Simulation summary

We ran r2SCAN+U on CaFeRuO4 (P21/c) and found that its formation energy per atom is -1.96 eV per atom.
We ran MACE-MPA-0 (machine-learned potential) on Ti2Pd2LiAg (Amm2) and found that its formation energy per atom is -0.31 eV per atom.
We ran HSE on wurtz-stannite Cu2HgSiS4 and found that its formation energy per atom is -0.53 eV per atom.
We ran r2SCAN+rVV10 on Na3Sn4Cl12 (Im-3) and found that its formation energy per atom is -1.42 eV per atom.
We ran r2SCAN+rVV10 on PtSb2S4 (P21/c) and found that its formation energy per atom is -0.37 eV per atom.
When klockmannite cupric selenide (P63/mmc) is calculated with rVV10, the formation energy per atom is -0.10 eV per atom. In experiments on it, the formation enthalpy is -39.5 kJ/mol (298 K).
When Mg48Si34O85(OH)62 (Pm) is calculated with GGA-PBE, the formation energy per atom is -2.26 eV per atom. Experiment gives it a formation enthalpy of -71425 kJ/mol (antigorite, 298.15 K).
We ran r2SCAN+rVV10 on Rh5PtAl6 (Cmmm) and found that its formation energy per atom is -1.12 eV per atom.
When CaNdAl3O7 (Cmm2) is calculated with r²SCAN, the formation energy per atom is -3.42 eV per atom.
We ran r²SCAN on Sr2CoNbO6 (Fm-3m) and found that its formation energy per atom is -2.81 eV per atom.
When Ru5PdSi4 (P4/mmm) is calculated with SevenNet-l3i5 (machine-learned potential), the formation energy per atom is -0.51 eV per atom.
When LaGaBi2 (P6/mmm) is calculated with r2SCAN+rVV10, the formation energy per atom is -0.69 eV per atom.
When CoRuAs (F-43m) is calculated with MS-B86bl, the formation energy per atom is 0.00 eV per atom.
We ran r2SCAN+rVV10 on Sr3Pd2Sb4 (C2/m) and found that its formation energy per atom is -0.92 eV per atom.
When Mg2HgCdS4 (I-42m) is calculated with GGA-PBEsol, the formation energy per atom is -0.91 eV per atom.
When CaCoC (P-1) is calculated with r²SCAN, the formation energy per atom is -0.06 eV per atom.
When CsKLiP (R3m) is calculated with r2SCAN+rVV10 (remark: doubtful: it relaxed to a cell whose proportions differ from the given one's by over 8%), the formation energy per atom is -0.41 eV per atom.
When Cd4ZnO5 (I4) is calculated with r²SCAN, the formation energy per atom is -1.28 eV per atom.
When CaLaCo4P4 (P4/mmm) is calculated with HSE (remark: doubtful: it includes the strain energy of another functional's geometry), the formation energy per atom is -0.84 eV per atom.
We ran RPA@r2SCAN on La2Co2Ge (R-3m) and found that its formation energy per atom is -0.18 eV per atom.
We ran r²SCAN on TaNbMoAu (F-43m) and found that its formation energy per atom is 0.05 eV per atom.
When the random-alloy phase of Pb0.733In0.267Te (Fm-3m) is calculated with r2SCAN+rVV10, the formation energy per atom is -0.44 eV per atom.
We ran r²SCAN on a random alloy of Cu2Cd0.667Mg0.333SiSe4 (Pmn21) and found that its formation energy per atom is -0.53 eV per atom.
When PbHgZn2Te4 (P3m1) is calculated with HSE, the formation energy per atom is -0.40 eV per atom.
When La4BiNTe (Cmcm) is calculated with r2SCAN+rVV10, the formation energy per atom is -1.32 eV per atom.
When ordered Li0.5Na0.5AlS2 (I-4) is calculated with optB86b-vdW, the formation energy per atom is -1.38 eV per atom.
We ran r²SCAN on Zr3ZnAl (Cmcm) and found that its formation energy per atom is -0.29 eV per atom.
When Mg2CuAuAs2 (Pm) is calculated with r²SCAN, the formation energy per atom is -0.41 eV per atom.
We ran r2SCAN+rVV10 on K3La3SnS8 (R-3m) and found that its formation energy per atom is -1.82 eV per atom.
When Cr2Pd4Pt3 (C2/m) is calculated with r²SCAN, the formation energy per atom is -0.20 eV per atom.
When Rb2VW3O12 (C2/m) is calculated with r2SCAN+U, the formation energy per atom is -2.31 eV per atom.
We ran HSE on Ni3Sn-type LaAl3 (P63/mmc) and found that its formation energy per atom is -0.53 eV per atom. When it is measured, the formation enthalpy is -176 kJ/mol (powder, direct calorimetry).